Calculated properties

F8NpSn2 (No. 12) | r²SCAN+rVV10 shifted to the HSE06 gap | refractive index n for 589 nm light polarised at 5° to the c axis 1.80 | refractive index n_b at 589 nm 1.81 | principal refractive index at 589 nm (axis close to the bc-plane normal) 1.84
Cr4Mn5O12 (No. 2) | r²SCAN+U shifted to the HSE06 gap | refractive index n for 589 nm light polarised at 27° to the c axis 2.17 | index of refraction at 46° to the a-axis for a wavelength of 589 nm 2.20 | n(589 nm) at 21° from the b axis 2.25
Cl6OsPb (No. 15) | r²SCAN+rVV10 shifted to the HSE06 gap | refractive index n for 589 nm light polarised at 10° to the c axis 2.04 | refractive index n_b at 589 nm 2.19 | principal refractive index at 589 nm (axis close to the bc-plane normal) 2.59
Cs2FeLi2O4 (No. 2) | r²SCAN+U shifted to the HSE06 gap | index of refraction at 27° to the a-axis for a wavelength of 589 nm 1.85 | n(589 nm) at 25° from the b axis 2.05 | refractive index n for 589 nm light polarised at 15° to the c axis 2.07
LiTlSnBr6 (P-31c) | r²SCAN+rVV10 shifted to the HSE06 gap | real part of the refractive index at 589 nm with the electric field perpendicular to c 2.17 | n_c(589 nm) 2.21
BiMg3Sb (No. 2) | r²SCAN+rVV10 shifted to the HSE06 gap | refractive index n_a at 589 nm 3.64 | refractive index n for 589 nm light polarised at 36° to the c axis 3.72 | n(589 nm) at 31° from the b axis 3.88
RbNaCdCl4 (P21/m) | r²SCAN+rVV10 shifted to the HSE06 gap | refractive index n_b at 589 nm 1.65 | refractive index n for 589 nm light polarised at 25° to the c axis 1.67 | index of refraction at 41° to the a-axis for a wavelength of 589 nm 1.68
Cd2Cu2P4Sr3 (No. 164) | r²SCAN shifted to the HSE06 gap | real part of the refractive index at 589 nm with the electric field perpendicular to c 3.88 | n_c(589 nm) 3.56
AgBaS3Tb (No. 12) | r²SCAN+rVV10 shifted to the HSE06 gap | principal refractive index at 589 nm (axis close to the bc-plane normal) 2.56 | refractive index n for 589 nm light polarised at 6° to the c axis 2.61 | refractive index n_b at 589 nm 2.65
GeMg2O4 (No. 70) | r²SCAN shifted to the HSE06 gap | refractive index n_a at 589 nm 1.75 | refractive index n_b at 589 nm 1.79 | n_c(589 nm) 1.71; vs experiment: GeMg2O4 (Fd-3m): refractive index 1.769 (powder, at 589 nm, grain immersion in white light)
SrZrO3 (Pnma) | r²SCAN shifted to the HSE06 gap | refractive index n_a at 589 nm 2.02 | refractive index n_b at 589 nm 2.02 | n_c(589 nm) 2.03
As2BCsK2 (No. 15) | r²SCAN+rVV10 shifted to the HSE06 gap | refractive index n for 589 nm light polarised at 42° to the c axis 2.12 | refractive index n_b at 589 nm 2.13 | index of refraction at 22° to the a-axis for a wavelength of 589 nm 3.25